composition, source, cell volume V
"SrCu2Si2 (ThCr2Si2 type, I4/mmm, 10 atoms per cell)", experimental, "176.4 Å³, or 17.64 Å³ per atom"
"MnAlCu2 (Fm-3m, Z = 4, diffraction)", experimental, "210.6 Å³, or 13.17 Å³ per atom"
"VSO5 (Pnma, 28 atoms per cell, 292 K, diffraction)", experimental, "327.5 Å³, or 11.70 Å³ per atom"
"ZrTe (P-6m2, 2 atoms per cell, powder)", experimental, "47.26 Å³, or 23.63 Å³ per atom"
"La2Mn2Se2O3 (I4/mmm, 18 atoms per cell, single crystal, 100 K, single-crystal X-ray diffraction)", experimental, "320.4 Å³, or 17.80 Å³ per atom"
"Pu (ε, Im-3m, 2 atoms per cell, 763 K, X-ray diffraction)", experimental, "48.07 Å³, or 24.04 Å³ per atom"
"Cu3Au (Pm-3m, 4 atoms per cell, polycrystal, X-ray diffraction)", experimental, "52.55 Å³, or 13.14 Å³ per atom"
"Ba2ErSbO6 (Fm-3m, 40 atoms per cell, diffraction)", experimental, "592.1 Å³, or 14.80 Å³ per atom"
"C11H9N2OS (P-1, Z = 2, 273 K, diffraction)", experimental, "510.5 Å³, or 10.63 Å³ per atom"
"Ta (cubic, Im-3m, 2 atoms per cell)", experimental, "36.04 Å³, or 18.02 Å³ per atom"
"NdB2Rh3 (P6/mmm, Z = 1, diffraction)", experimental, "80 Å³, or 13.33 Å³ per atom"
"GdNiAl (P-62m, 9 atoms per cell, polycrystal, powder X-ray diffraction)", experimental, "166.7 Å³, or 18.52 Å³ per atom"
"LaP (Fm-3m, Z = 4, diffraction)", experimental, "218.7 Å³, or 27.34 Å³ per atom"
"UPb3 (Pm-3m, Z = 1, 298 K, X-ray diffraction)", experimental, "110 Å³, or 27.49 Å³ per atom"
"CuS (covellite, P63/mmc, Z = 6, 298 K, X-ray diffraction)", experimental, "203.5 Å³, or 16.96 Å³ per atom"
"NpPd2Ge2 (ThCr2Si2 type, I4/mmm, Z = 2, X-ray powder diffraction)", experimental, "182.8 Å³, or 18.28 Å³ per atom"
"KAgO (I-4m2, 24 atoms per cell, diffraction)", experimental, "532.9 Å³, or 22.20 Å³ per atom"
"Hg2Mn2F6S (Fd-3m, Z = 8, diffraction)", experimental, "1315 Å³, or 14.94 Å³ per atom"
"La2O3 (C-rare earth (bixbyite), Ia-3, 80 atoms per cell, not the stable form)", experimental, "1482 Å³, or 18.52 Å³ per atom"
"Sr2ScO3CoAs (P4/nmm, 16 atoms per cell, powder XRD)", experimental, "255 Å³, or 15.94 Å³ per atom"
"CaF2 (Fm-3m, 12 atoms per cell, 100 K, diffraction)", experimental, "162 Å³, or 13.50 Å³ per atom"
"GdI3 (BiI3 type, R-3, hexagonal axes, 24 atoms per cell)", experimental, "1025 Å³, or 42.72 Å³ per atom"
"C7H2Br5 (P-1, 28 atoms per cell, 273 K, diffraction)", experimental, "494.1 Å³, or 17.65 Å³ per atom"
"NaTl (NaTl type, Fd-3m, Z = 8)", experimental, "420.2 Å³, or 26.26 Å³ per atom"
"Er2Mo3H2Se2O17 (P21/m, 52 atoms per cell, 293 K, diffraction)", experimental, "670.5 Å³, or 12.89 Å³ per atom"
"C8H5N2 (C2, 60 atoms per cell, 163 K, diffraction)", experimental, "590.7 Å³, or 9.84 Å³ per atom"
"CdS (β (cubic), F-43m, Z = 4)", experimental, "196.9 Å³, or 24.62 Å³ per atom"
"NpAs (NaCl type, Fm-3m, 8 atoms per cell)", experimental, "199 Å³, or 24.87 Å³ per atom"
"Ag2Te (intermediate-temperature fcc, Fm-3m, Z = 4, 723 K)", experimental, "293.2 Å³, or 24.43 Å³ per atom"
"CoSi2 (CaF2 structure, Fm-3m, Z = 4, 298 K)", experimental, "153.6 Å³, or 12.80 Å³ per atom"
"Al2NiO4 (alloy, Fd-3m, 56 atoms per cell, powder X-ray diffraction)", experimental, "520.9 Å³, or 9.30 Å³ per atom"
"C5H5N (Fdd2, 176 atoms per cell, 100 K, diffraction)", experimental, "1635 Å³, or 9.29 Å³ per atom"